Simulation summary

HfO<sub>2</sub> (100) (P4<sub>2</sub>/nmc)/C (110) (Fd-3m) junction, fit 3 by r2SCAN+rVV10 => smallest cross-interface atomic separation 1.50 Å
β-Al0.75Ga1.25O3/β-In0.25Ga1.75O3 on β-Ga2O3(−201) by a dielectric-dependent hybrid + SOC (remark: this method failed a lab check: barrier for holes) => E<sub>v</sub>(β-Al<sub>0.75</sub>Ga<sub>1.25</sub>O<sub>3</sub>) - E<sub>v</sub>(β-In<sub>0.25</sub>Ga<sub>1.75</sub>O<sub>3</sub>) -0.243 eV
FeGeMo [F-43m] by r2SCAN meta-GGA => mean Bader effective charge Q<sub>B</sub> of Mo 0.73 e, mean Bader effective charge Q<sub>B</sub> of Fe -0.45 e, mean Bader effective charge Q<sub>B</sub> of Ge -0.29 e
BeBi<sub>4</sub>CdGe<sub>2</sub> [I-4] by PET-OMat-S (machine-learned potential) => average volume per atom 33 Å³/atom
CaIn<sub>2</sub>LaMg<sub>2</sub> [P-3m1] by r2SCAN meta-GGA => G-modulus 30.5 GPa, Young's modulus 72.8 GPa, Poisson ratio 0.19, D<sub>calc</sub> 4.54 g cm⁻³, bulk modulus of elasticity 37.9 GPa, universal anisotropy index A^U 0.73
W [Pm-3n], +0.5% axial strain in the [110] direction by HSE06 hybrid DFT => calculated band gap E<sub>g</sub> 0.0 eV [measured: unstrained W (β, Pm-3n): band gap 0 eV (a metal, no gap)]
Co<sub>3</sub>Ni<sub>13</sub> [Amm2] by r2SCAN+DMFT at 600 K with a fixed double counting, paramagnetic => band gap of the paramagnetic state from DMFT 0.0 eV, maximum root-mean-square z component of the instantaneous local moment in DMFT 1.65 μB, maximum persistent local magnetic moment along one axis in the paramagnetic state (DMFT) 1.01 μB
OSn [Cmce] by optB86b-vdW => D<sub>calc</sub> 6.28 g cm⁻³, decomposition energy (negative if stable) 120 meV/atom [measured: OSn (tetragonal, PbO (red) type, P4/nmm): density 6.25 g/cm³]
BaCoGa<sub>4</sub> [Pmma] by r2SCAN meta-GGA => PDOS(E<sub>F</sub>) of barium 5d orbitals per eV per atom of Ba 0.32, PDOS(E<sub>F</sub>) of cobalt 3d orbitals per eV per atom of Co 0.81, PDOS(E<sub>F</sub>) of gallium 4s orbitals per eV per atom of Ga 0.034, PDOS(E<sub>F</sub>) of gallium 4p orbitals per eV per atom of Ga 0.27
β-Cu<sub>3</sub>Sb by r2SCAN meta-GGA => bare intraband plasma frequency ħω_p 4.77 eV, energy of the lowest plasmon mode 13.60 eV, −ε′/ε″ (633 nm) 0.04, fraction of incident sunlight absorbed by an opaque specimen 35 %, visible transmittance T<sub>vis</sub> at a film thickness of 10 nm 10 %, average interband contribution to Im(ε) in the 800–2500 nm range 33
IrPt<sub>3</sub>Sb<sub>8</sub> [R-3] by r2SCAN meta-GGA => real part of the dielectric function at 633 nm 20, ε″(633 nm) 26
CdI2-type Te<sub>2</sub>Zr by r2SCAN + SOC (remark: The undoped crystal's own electrons and holes change the coefficient by 10 μV/K or more up to 10²⁰ per cm³ at 300 K, up to 10²¹ at 600 K and up to 10²¹ at 900 K, and the second set's often at heavier doping and lower temperature too. Those values, of which some even have their sign reversed, hang on the overlap, and on giving electrons and holes the same relaxation time. r2SCAN can close a real gap. HSE06 gives these bands no gap) => σ<sub>aa</sub>/τ at zero doping and T = 300 K 94 ×10¹⁸ per Ω m s, σ<sub>aa</sub>/τ at zero doping and T = 600 K 98 ×10¹⁸ per Ω m s, σ<sub>aa</sub>/τ at zero doping and T = 900 K 100 ×10¹⁸ per Ω m s, intrinsic c-axis conductivity per unit relaxation time (σ<sub>c</sub>/τ) at room temperature 33 ×10¹⁸ per Ω m s, intrinsic c-axis conductivity per unit relaxation time (σ<sub>c</sub>/τ) at T = 600 K 33 ×10¹⁸ per Ω m s, intrinsic c-axis conductivity per unit relaxation time (σ<sub>c</sub>/τ) at T = 900 K 34 ×10¹⁸ per Ω m s
CrO<sub>4</sub>Pb [P2<sub>1</sub>/c] by rev-vdW-DF2 => average volume per atom 15 Å³/atom [measured: volume 14.67 Å³/atom (diffraction)]
BaSiO3 [P212121], at 300 K by r2SCAN meta-GGA => median group velocity of heat-carrying phonons along the direction of lowest thermal conductivity 1.5 km s⁻¹
CeP<sub>4</sub>PaSr<sub>2</sub> [P2/m] by r2SCAN+rVV10 => Fermi-level DOS including spin-orbit effects 0.43 per eV per atom
La<sub>5</sub>Ni<sub>4</sub> [C2/m] by r2SCAN meta-GGA => volume-normalized absorption cross section of a small nanosphere in water (400–700 nm) 17 μm²/μm³, volume-normalized absorption cross section of a small nanosphere in water (700–1350 nm) 4.7 μm²/μm³